DFT results

formula & space group & case & theory & remark & result & experiment \\
\hline
Sr2NiAs3 & Fmmm & - & DFT-r2SCAN & - & reflectivity at 450 nm 48 %; reflectivity at 550 nm 45 %; reflectivity at 633 nm 39 %; reflectivity at 650 nm 38 % & - \\
ikunolite (Bi$_{4}$S$_{3}$) & R$\bar{3}$m & - & r2SCAN+rVV10 & - & root-mean-square displacement of Bi along one axis at 298 K 0.127 Å; root-mean-square displacement of S along one axis at 298 K 0.122 Å & - \\
beta-Si$_{3}$N$_{4}$ & - & -1.5% uniaxial strain along [11-20] & DFT-r2SCAN & - & unit-cell parameter c 2.911 Å; D$_{calc}$ 3.223 g/cm^3; average nearest-neighbor distance 1.726 Å; minimum first-shell distance around N 1.722 Å; first-shell N bond distance (max.) 1.738 Å; average transverse strain 0.407 % & unstrained Si3N4 (P63/m): a = 7.602, c = 2.906 Å (150 K, diffraction); unstrained Si3N4 (β, P63/m): density 3.2 g/cm³ (whisker) \\
rhombohedral RhYBa$_{3}$O$_{6}$ & R$\bar{3}$c & at 300 K & DFT-r2SCAN & - & heat-carrier mean free path (median) 32 nm; median v$_{g}$ of heat-carrying phonons 2.7 km s⁻¹; κ-weighted median phonon relaxation time 11 ps & - \\
Zr2CoGe & P21/m & - & DFT-r2SCAN & - & bulk modulus B$_{0}$ 131 GPa & - \\
orthorhombic ordered InP$_{0.5}$As$_{0.5}$ & Pca2$_{1}$ & (110)-oriented surface, 10.3 Å film & HISS & - & calculated minimum direct energy gap 0.811 eV & - \\
beta-InSe & P6$_{3}$/mmc & Pd$_\text{i}$ & the study of a defect (r2SCAN+rVV10, against HSE06's band edges) & - & ΔH$_{f}$ of the defect at E$_{F}$ = E$_{VBM}$ + E$_{g}$/2 in its most favorable growth limit 0.90 eV; interstitial formation energy at mid-gap (elemental reference) 0.29 eV & - \\
ZrSiSb2 & Amm2 & - & SCAN & doubtful & average DOS within approximately ±0.2 eV of the Fermi level 0.111 states/eV per atom & - \\